According to PBEsol+D3(BJ), Li2AgBiS4 in No. 121 has a volume of 21.5 Å3/atom.
At the r2SCAN level, Rh2AuBe3 in No. 123 shows a volume of 11.2 Å3/atom.
At the r2SCAN level, Ti8Sn2C3N3 in No. 164 shows a volume of 12.1 Å3/atom.
According to PBEsol, Ge2Bi2S5 in No. 8 has a volume of 23.9 Å3/atom.
Experimentally, CaWO4 (I41/a) has a volume of 13.03 Å³/atom (diffraction). At the r²SCAN+rVV10 level, CaWO4 in I41/a shows a volume of 12.8 Å3/atom.
At the optB88-vdW level, YLu2F3Br6 in No. 12 (uniaxial [001] strain of +0.5%) shows a volume of 27.6 Å3/atom.
In experiments on Zr5Pb3 (P63/mcm), the volume is 23.04 Å³/atom (diffraction). At the revPBE level, Zr5Pb3 in No. 193 shows a volume of 24.2 Å3/atom.
According to r²SCAN+rVV10, AgBiGeTe3 in P21/m has a volume of 28.8 Å3/atom.
At the r2SCAN level, CsCl-type SrTe in Pm-3m shows a volume of 34.0 Å3/atom.
At the HSE06 level, Sc4CoRu3C8 in No. 121 (1.5 GPa) shows a volume of 11.0 Å3/atom.
According to r²SCAN+U, CoV3O8 in No. 45 has a volume of 12.3 Å3/atom.
According to HSE06, TaW2Mo in No. 12 has a volume of 16.1 Å3/atom.
Experimentally, Ni3S2 (R32) has a volume of 13.60 Å³/atom (diffraction). According to r2SCAN, heazlewoodite (Ni3S2) (NM calculation) has a volume of 13.1 Å3/atom.
At the r²SCAN+U level, NiV11O18 in No. 1 shows a volume of 10.1 Å3/atom.
According to LDA, AgIn3P2Se2 in P-4m2 has a volume of 25.5 Å3/atom.
At the r²SCAN+rVV10 level, GaOF in No. 59 shows a volume of 10.6 Å3/atom.
At the r²SCAN+rVV10 level, YAuGeTe3 in Cmcm shows a volume of 28.6 Å3/atom.
According to r2SCAN, Cu2SnF8 in No. 12 has a volume of 12.4 Å3/atom.
At the mBEEF level, LaLuMn2Al6 in No. 225 shows a volume of 18.4 Å3/atom.
At the r2SCAN level, Mo2Pt in C2/m shows a volume of 15.3 Å3/atom.
According to HSE06, Ba2LaBiO6 in No. 14 has a volume of 16.9 Å3/atom.
At the MACE-MPA-0 (machine-learned potential) level, BaPb2MgO in P4/mmm shows a volume of 27.7 Å3/atom.
At the r2SCAN level, CuZn2 in No. 62 shows a volume of 12.9 Å3/atom.
At the r2SCAN level, YAgS2 in No. 113 shows a volume of 21.9 Å3/atom.